First-principles data

| Formula | Space group | System | Theory | Remark | Result | experiment |
|---|---|---|---|---|---|---|
| monoclinic Cl6Na3Y | P21/c | - | the RPA on the volume (on r2SCAN's orbitals) | - | equilibrium volume V_0 within the random phase approximation (RPA) 24.32 Å³ per atom | volume = 25.23 Å³/atom (293 K, diffraction) |
| As3Ba3In | Pnma | - | r2SCAN+rVV10 and r2SCAN | - | conduction-band Fröhlich electron–phonon coupling constant 1.05; polaron binding energy for electrons 21 meV; polaron-renormalized electron effective mass 0.52 m_e; hole–LO-phonon Fröhlich coupling α_h 1.08; binding energy of the hole polaron 21 meV; polaron effective mass m_p* (holes) 0.55 m_e | - |
| Al2Br8Ra | P2/c | - | r2SCAN+rVV10 | - | formation energy relative to the convex hull 0.0 meV per atom; E_coh 3.53 eV atom⁻¹; ρ_calc 3.88 g/cm³; ΔH_f (incl. SOC) -1.612 eV atom⁻¹ | - |
| AlFe2Ti | P4/mmm | - | r²SCAN | - | ρ_calc 6.367 g/cm³; mean nearest-neighbor separation 2.507 Å; cell length a 2.914 Å; unit cell dimension c 5.730 Å; Ti-site bond length averaged over the 8 nearest neighbours 2.515 Å | - |
| Ga4La5Sb10Sn | P1 | - | r2SCAN+rVV10 | - | average La Bader charge 1.51 e; average Ga Bader charge 0.08 e; average Sn Bader charge 0.05 e; average Sb Bader charge -0.79 e | - |
| BiPaO4 | I41/amd | - | r²SCAN | - | atomic volume 14 Å³ per atom | - |
| delafossite CuFeO2 | - | temperature: 300 K | r2SCAN+U | - | a-axis κ_ph within one 100 nm crystallite 8.8 W m-1 K-1; phonon thermal conductivity in the b direction inside one 100 nm grain 8.8 W m-1 K-1; lattice thermal conductivity along the c axis within a single 100 nm grain 17 W m-1 K-1 | - |
| Nb(110) on TiN(110) (rock salt structure) | - | - | r2SCAN+rVV10 | - | work of separation 3.78 J/m2; W_adh (upper limit 2 × metal surface energy) 3.78 J/m2; wetting angle θ 58 degrees; interfacial distance 1.92 Å | - |
| BeGa2S4 | I-4 | - | r2SCANh | - | magnetization M 0.0 μB per atom | - |
| Co2MnV | Fm-3m | - | r²SCAN | - | local magnetic moment on V -0.23 μB; local magnetic moment on Mn 3.36 μB; local magnetic moment on Co 1.51 μB | - |
| B6Cs2H6 | Fm-3m | - | r²SCAN | - | average on-site IFC (Cs) 26 N/m; average on-site IFC (B) 429 N/m; average on-site IFC (H) 139 N/m | - |
| aluminum scandium zirconium oxide glass (Sc/(Al+Sc+Zr) = 0.09, Zr/(Al+Sc+Zr) = 0.06) | - | - | r²SCAN | a learned potential made the glass | static dielectric constant 9.925 | - |
| Bi5In | Cmmm | - | r2SCAN+rVV10 | - | atomic volume 31 Å³ per atom | - |
| Fe2TiZn | P4/mmm | - | r2SCAN+SOC | - | spin contribution to the magnetization 0.63 T | - |
| AsSb2Sc4Se | P2/m | - | r²SCAN | - | mean interband ε″ (800–2500 nm) 8.4 | - |
| Ni3S8Ta2 | Pbam | N_S, at (x, y, z) = (0.01, 0.85, 0), Wyckoff 4g | HSE | - | ε(+/-) − E_v 0.41 eV; E_c − ε(+/-) 0.68 eV | - |
| BiF6Ru | R-3 | - | r²SCAN | without LO-TO splitting | highest phonon wavenumber at q = 0 (without LO–TO splitting) 557 cm⁻¹ | - |
| PdPtTaTi | P4mm | - | r²SCAN | - | first-neighbor distance r(Ti–Pt) 2.62 Å; first-neighbor distance r(Ta–Pd) 2.68 Å | - |
| LiTi3O6 | R3 | neutral Ti vacancy (site 2 of 3), 40-atom cell, from the pure elements | r2SCAN+rVV10 | doubtful: it includes the strain energy of another functional's geometry | defect formation energy 3.1 eV | - |
| ordered Ba0.25Sr0.5Ca0.25S | P2/m | - | r2SCAN+rVV10 | - | hole effective mass along [010] 0.86 m_e; hole mass along an axis tilted 2° from [101] 0.88 m_e; hole mass along an axis tilted 2° from [10−1] 1.2 m_e | - |
| AgZr2 | I4/mmm | - | r2SCAN+rVV10 | - | area fraction of {001} facets in the Wulff shape 12 % | - |
| CGe6V10 | P-31m | - | r²SCAN | - | V_zz at the Ge nucleus -9.48 ×10²¹ V/m²; η_Q(Ge) 0.90; Ge quadrupolar coupling constant C_Q (absolute value) 45.0 MHz; highest NQR transition frequency for Ge 6.98 MHz; V_zz at the C nucleus -0.37 ×10²¹ V/m²; η_Q(C) 0.00 | - |
| O3SiSn | R-3 | - | r2SCAN+rVV10 | - | incompressibility 54 GPa | - |
| Sb3Pb on top of SiO2 | - | - | r2SCAN with HSE06 band edges | a learned potential made the glass; doubtful | Schottky barrier Φ_p 5.238 eV | - |
| ScFeIn2 | Cmcm | - | r²SCAN | - | scandium 3d occupation number per atom 1.8; occupied Sc 3d band center relative to the Fermi level -1.61 eV; iron 3d occupation number per atom 6.7; occupied Fe 3d band center relative to the Fermi level -2.51 eV; indium 5s occupation number per atom 1.1; occupied In 5s band center relative to the Fermi level -6.12 eV | - |
| CGe2Ta4 | Pbam | - | r²SCAN | - | mean Bader basin volume V_Bader of Ta 14.9 Å^3; mean Bader basin volume V_Bader of Ge 19.2 Å^3; mean Bader basin volume V_Bader of C 11.3 Å^3 | - |
| Al3CrO6 | Pc | - | r2SCAN+U | - | electron effective mass along c 1.4 m_e | - |
| Ba6BiSb2Br3 | C2/m | - | r²SCAN | - | mean separation ⟨d⟩ between antimony and its 6 closest neighbors 3.426 Å; mean separation ⟨d⟩ between bismuth and its 6 closest neighbors 3.460 Å | - |
| ordered Ga0.75Al0.25P0.5As0.5 | Amm2 | - | r2SCAN0 | - | calculated E_gap 2.8 eV | - |
| CuGaLaO5Sr | Cm | - | r²SCAN | - | formation energy relative to the convex hull 10 meV per atom; E_coh 5.47 eV atom⁻¹; ρ_calc 5.99 g/cm³ | - |
| CdLa5S8 | I-4 | - | PET-OMat-S (machine-learned potential) | - | Voigt–Reuss–Hill shear modulus 25.01 GPa; E_Hill 66.00 GPa; C11 104.7 GPa; C12 29.87 GPa; C13 40.83 GPa; C33 118.8 GPa | - |
| LaLuO3 | P2/c | - | HSE | doubtful: it includes the strain energy of another functional's geometry | formation enthalpy -3.5 eV atom⁻¹ | - |